First-principles data

We ran PBEsol on Ru3OsTe4Se4 [C2/m] (+1.5% uniaxial strain along [100]) and found that its total energy per atom referenced to zero strain is 1.813 meV per atom and its stress along the uniaxial loading direction (positive for tension) is 1.934 GPa.
We ran r2SCAN on the hafnium selenide Hf3Se4 [C2/m] and found that its formation energy per atom is -1.35 eV/atom.
We ran PBEsol on the potassium iridium sulfide KIrS2 [R3m] and found that its conduction-band effective mass is 0.42 m0.
We ran r²SCAN with HSE06 band edges on TiSi2 on top of O-terminated diamond (111) (remark: this method failed its lab check) and found that its Schottky barrier Φ_n is 3.72 eV and its Schottky barrier Φ_p is 1.58 eV.
When the strontium magnesium antimonide SrMg5Sb4 [P-3m1] is calculated with r²SCAN + SOC (remark: The undoped crystal's own electrons and holes change the coefficient by 10 μV/K or more up to 10¹⁸ per cm³ at 600 K and up to 10¹⁹ at 900 K, and the second set's often at heavier doping and lower temperature too. Those values hang on the gap, and on giving electrons and holes the same relaxation time. r2SCAN usually makes a gap too narrow. HSE06 gives these bands a gap of 0.71 eV), the intrinsic thermopower at 600 K is -146 μV/K and the intrinsic thermopower at 900 K is -159 μV/K.
When CSe2 [P-3m1] is calculated with PET-OMat-S (machine-learned potential) (remark: doubtful: it includes the strain energy of another functional's geometry), the formation energy per atom is 1.32 eV/atom.
We ran r²SCAN+rVV10 on ordered PbTe0.8S0.2 [R-3m] and found that its energy spacing of the two uppermost valence bands is 0.34 eV.
We ran BEEF-vdW on CsYTe3O8 [R-3] and found that its cell volume per atom is 18.5 Å³/atom. In the lab, it shows a volume of 17.48 Å³/atom (298 K, diffraction).
We ran r2SCAN on Na4Zr2Si3O12 [R-3c] and found that its bulk elastic modulus is 102 GPa.
When C16H15BrCl3NO2 [P-1] is calculated with HSE06, the calculated E_g^dir is 2.88 eV and the calculated fundamental gap including spin–orbit effects is 2.86 eV.
We ran r2SCAN on a (101) slab of lead lanthanum oxide PbLaO [P4/nmm] and found that its surface formation energy is 0.67 J m-2.
When SrLaAg2 [Fm-3m] is calculated with r2SCAN, the formation energy per atom is -0.24 eV/atom.
We ran r2SCAN on intermetallic RbAu5 [P6/mmm] and found that its shortest Au–Au bond length is 2.80 Å and its d_NN(Rb–Au) is 3.37 Å.
When a vacancy on the Te sublattice in yttrium telluride Y2Te3 [R-3m] (site 6c at 0 0 0.22) is calculated with r²SCAN+rVV10 with HSE06 band edges (remark: further charges may be stable), the zero-phonon line (ZPL) for electron capture at q = +2 is 0.83 eV, the E_rel (e⁻ capture at q = +2) is 0.38 eV, the mean phonon energy of the q → q − 1 electron-capture transition with q = +2 is 13 meV, the lower bound on the HR factor for electron capture at charge +2 is 29.1, the classical electron capture barrier ΔE_b (initial charge +2) is 0.14 eV and the E_em (radiative e⁻ capture, initial charge +2) is 0.45 eV.
We ran r2SCAN on intermetallic RuPt7 [Fm-3m] and found that its C11 is 329 GPa, its C12 is 225 GPa and its C44 is 85.7 GPa.
When intermetallic SrLaAuSn [F-43m] is calculated with r2SCAN, the La 5d orbital occupancy per atom is 2.1, the centroid of the occupied La 5d PDOS (E_F = 0) is -2.50 eV, the La 4f orbital occupancy per atom is 0.2, the centroid of the occupied La 4f PDOS (E_F = 0) is -1.55 eV, the Au 5d orbital occupancy per atom is 9.8 and the centroid of the occupied Au 5d PDOS (E_F = 0) is -4.53 eV.
When the strontium thallium hydride Sr9Tl4H [I4/m] is calculated with r2SCAN, the average Bader charge of Sr is 1.19 e, the average Bader charge of Tl is -2.47 e and the average Bader charge of H is -0.86 e.
We ran r²SCAN with HSE06 band edges on Y2Au on top of InP (110) (remark: this method failed its lab check) and found that its Schottky barrier Φ_n is 0.21 eV and its Schottky barrier Φ_p is 1.13 eV.
When Al2TeO6 [P-31m] (+3% biaxial strain in the (11-20) plane) is calculated with r2SCAN, the total energy per atom referenced to zero strain is 24.29 meV per atom and the mean in-plane stress σ_∥ (positive = tensile) is 13.69 GPa.
We ran r2SCAN on KNaRe2O8 [C2/m] and found that its cell volume per atom is 16.6 Å³/atom.
When a vacancy on the Hf sublattice in ordered Hf0.75Zr0.25S2 [R-3m] is calculated with r²SCAN+rVV10 with HSE06 band edges, the (+2/0) defect level above the top of the valence band is 0.49 eV, the (+2/0) defect level below the bottom of the conduction band is 1.21 eV, the (0/-2) defect level above the top of the valence band is 1.03 eV, the (0/-2) defect level below the bottom of the conduction band is 0.67 eV, the (-2/-4) defect level above the top of the valence band is 1.34 eV and the (-2/-4) defect level below the bottom of the conduction band is 0.36 eV.
We ran r2SCAN on the scandium palladium phosphide ScPd5P [P4/mmm] and found that its CIE L* is 83, its colour parameter a* is -5, its CIE 1976 b* coordinate is 7 and its C* is 8.
We ran HSE06 on Co on Ag's site in AgNO3 [R3c] (remark: further charges may be stable) and found that its (+1/0) defect level above the top of the valence band is 3.06 eV and its donor ionization energy (+1/0) is 0.52 eV.
We ran r2SCAN on the tin arsenide SnAs3 [R-3m] and found that its CIE L* is 75, its colour parameter a* is 0.00, its CIE 1976 b* coordinate is -2 and its C* is 2.
We ran r2SCAN on Be [P63/mmc] and found that its CIE L* is 75, its colour parameter a* is 0.00, its CIE 1976 b* coordinate is 0.00 and its C* is 0.00.
We ran r²SCAN+rVV10 on the silver copper chloride AgCu2Cl6 [P-1] and found that its electron m* at 22° relative to [1−1−1] is 0.63 m0, its electron m* at 15° relative to [101] is 2.0 m0 and its electron m* at 11° relative to [11−1] is 9.7 m0.
When Sc2SiTe [R-3m] is calculated with PET-OMat-S (machine-learned potential), the modulus of rigidity (Hill average) is 38.10 GPa, the VRH-averaged elastic modulus E is 95.89 GPa, the C11 is 112.0 GPa, the C12 is 35.34 GPa, the C13 is 48.76 GPa and the C33 is 105.5 GPa.
When HfSn on Si(001) is calculated with r²SCAN with HSE06 band edges (remark: this method failed its lab check), the Schottky barrier Φ_n is 0.34 eV and the Schottky barrier Φ_p is 0.78 eV.
When PbBAsS4 [P21] is calculated with r²SCAN+rVV10, the As 4p orbital occupancy per atom is 2.6, the S 3p orbital occupancy per atom is 4.4 and the occupied S 3p band center relative to the valence band maximum is -2.43 eV.
We ran r2SCAN on the titanium vanadium germanide Ti8VGe2 [C2/m] and found that its C46 is 0.7 GPa.
When the barium aluminum antimonide Ba7Al4Sb9 [Pmmn] is calculated with r²SCAN+rVV10, the Ba-5d N(E_F) per eV per Ba atom is 0.005, the Al-3p N(E_F) per eV per Al atom is 0.014, the Sb-5s N(E_F) per eV per Sb atom is 0.004 and the Sb-5p N(E_F) per eV per Sb atom is 0.040.
When CsO3Cl [R3m] is calculated with SCAN, the harmonic average of the effective mass of holes over crystal directions is 3.081 m0.